Simulation summary

| compound | space group | case | functional | remark | result | observed |
|---|---|---|---|---|---|---|
| cubic lithium tetrathiophosphate (Li3PS4) | I-43m | - | PBE | - | magnetization M 0.0 Bohr magnetons per atom | - |
| triclinic Fe1 La1 O6 Re1 | P1 | - | r²SCAN | - | theoretical density 6.90 g cm⁻³; energy above the lowest-energy combination of other phases 82 meV atom⁻¹; cohesive energy (E_coh) 5.95 eV/atom; density of states at the Fermi level 0.19 per eV per atom | - |
| rutile-type tantalum(IV) oxide | - | - | HSE06 | - | cell volume per atom 12 Å³ per atom | TaO2 (I41/a): volume = 11.31 Å³/atom (diffraction) |
| wurtzite gallium mononitride | P63mc | under uniaxial strain of -1% in the [0001] direction | PBE+rVV10L | - | calculated VBM–CBM gap 1.8 eV | unstrained GaN (hexagonal, P63mc): band gap = 3.4 eV |
| NiSi | - | (001) film, about 11 Å thick | LDA | - | vacuum work function 4.7 eV | - |
| orthorhombic Ag1 K2 S4 Ta1 | Fddd | - | PBE | - | theoretical density 3.52 g cm⁻³; energy above the lowest-energy combination of other phases -1 meV atom⁻¹; cohesive energy (E_coh) 4.13 eV/atom | - |
| Ni3Cd2In | P6/mmm | - | r²SCAN | - | formation enthalpy 0.0 eV/atom | - |
| orthorhombic F11 H1 Hf3 | Ibam | - | r²SCAN | without LO-TO splitting | highest phonon wavenumber at q = 0 (without LO–TO splitting) 1074 cm⁻¹ | - |
| tetragonal Cs2 O8 Sb4 Zn1 | P-4 | - | r²SCAN | - | cell volume per atom 29 Å³ per atom | - |
| tetragonal Hg1 Na2 Se2 | I4/mmm | - | mBJ | - | average electron effective mass 0.43 mₑ | - |
| trigonal trimagnesium diarsenide | - | - | r²SCAN | - | theoretical density 3.49 g cm⁻³; energy above the lowest-energy combination of other phases 31 meV atom⁻¹; cohesive energy (E_coh) 2.94 eV/atom | Mg3As2 (phase not stated): density = 3.148 g/cm³ (298 K) |
| tetragonal Ge2 Mn2 P1 | P-4c2 | - | PBE | - | cell volume per atom 13 Å³ per atom | - |
| 4H-SiC, doped with 10^20.5 cm⁻³ Al, grown at 2200 °C with anion share 1 | - | - | VASP (PBEsol) | - | log10 of the hole concentration in cm⁻³ 20.50; log10 of the compensating charge concentration in cm⁻³ 17.08; dopant supersaturation -0.202 eV | - |
| tetragonal CsN3 | I4/mcm | - | HSE06 | - | calculated VBM–CBM gap 5.5 eV | - |
| monoclinic BIBO (BiB3O6) | C2/c | non-spin-polarized | r²SCAN | - | theoretical density 5.43 g cm⁻³; cohesive energy (E_coh) 6.06 eV/atom | BiB3O6 (C2): density = 4.8969 g/cm³ (single crystal) |
| orthorhombic Pd2 Ti1 | Immm | - | r²SCAN | - | cell volume per atom 15 Å³ per atom | - |
| monoclinic ordered SnSe0.5Te0.5 | P21/m | free-standing 2D crystal, 1 layer thick | r²SCAN+rVV10 | - | cleavage energy 0.5 J/m^2 | - |
| triclinic F7 Li5 Na2 | P-1 | - | r²SCAN+rVV10 | - | incompressibility 39 GPa | - |
| monoclinic hafnium trisulphide (HfS3) | P21/m | - | r²SCAN+D4 | - | theoretical density 5.52 g cm⁻³; energy above the lowest-energy combination of other phases -32 meV atom⁻¹ | density = 5.7 g/cm³ |
| tetragonal Ir1 Nb1 Ru2 | P4/mmm | - | PBEsol | - | cell volume per atom 14 Å³ per atom | - |
| rhombohedral yttrium oxide fluoride | - | - | PET-OMAD-S (machine-learned potential) | - | cell volume per atom 13 Å³ per atom | volume = 13.10 Å³/atom (diffraction) |
| tetragonal Ca3 N4 Zr1 | I4/mmm | - | r²SCAN+rVV10, for the best-conducting or the mean polarisation | - | lowest plasmon excitation energy (polarization-averaged or polarized along the best-conducting direction) 1.91 eV | - |
| Co2VO4 | R3m | - | r²SCAN | - | formation enthalpy -1.8 eV/atom | - |
| orthorhombic ditantalum carbide (Ta2C) | Pnnm | - | PBE | - | formation enthalpy -0.6 eV/atom | Ta2C (P-3m1): formation enthalpy = -51 kcal/mol (298 K) |
| zircon (ZrSiO4) | - | - | PBEsol | - | calculated VBM–CBM gap 4.7 eV | band gap = 6.5 eV (body-centred tetragonal, approximate experimental value) |
| tetragonal Er1 Mg2 Sr1 | P4/mmm | - | r²SCAN | - | theoretical density 4.04 g cm⁻³; density of states at the Fermi level 0.83 per eV per atom | - |
| tetragonal ordered K0.5Cs0.5Cl0.5I0.5 | P4/mmm | P = 2 GPa | PBEsol | doubtful | direction-averaged hole mass m_h (harmonic mean) 0.768 mₑ | - |
| orthorhombic Li1 S2 Sb1 | Pmm2 | - | r²SCAN | - | theoretical density 3.49 g cm⁻³; cohesive energy (E_coh) 3.22 eV/atom | - |
| monoclinic C4H8N2S2 | C2/c | - | r²SCAN+D4 | - | magnetization M 0.0 Bohr magnetons per atom | - |
| YAlC | Cmcm | - | r²SCAN | - | width of the energy window where the principal components of Re ε differ in sign 0.00 eV; CIELAB chroma C*_ab 6; L* 73; color coordinate a* -5; b* (yellowness/blueness) 3; minimum plasma frequency over polarization directions 2.31 eV | - |
| orthorhombic Ag1 Au1 La1 | Pnma | - | r²SCAN | - | theoretical density 10.23 g cm⁻³; cohesive energy (E_coh) 4.03 eV/atom; density of states at the Fermi level 0.801 per eV per atom | - |
| NaYSi2O4(OH)4 | P21 | - | r²SCAN+rVV10 | - | cell volume per atom 9 Å³ per atom | - |